Simulation summary

monoclinic ordered CaGa<sub>0.5</sub>Al<sub>1.5</sub>O<sub>4</sub> [#6] | r2SCAN+U ΔSCF, scaled to measurement | estimated position of the lowest-energy 4f–5d absorption of trivalent cerium 3.22 eV
tetragonal LaSCl [#129] | PBEsol ΔSCF, scaled to measurement | estimated position of the lowest-energy 4f–5d absorption of trivalent cerium 3.33 eV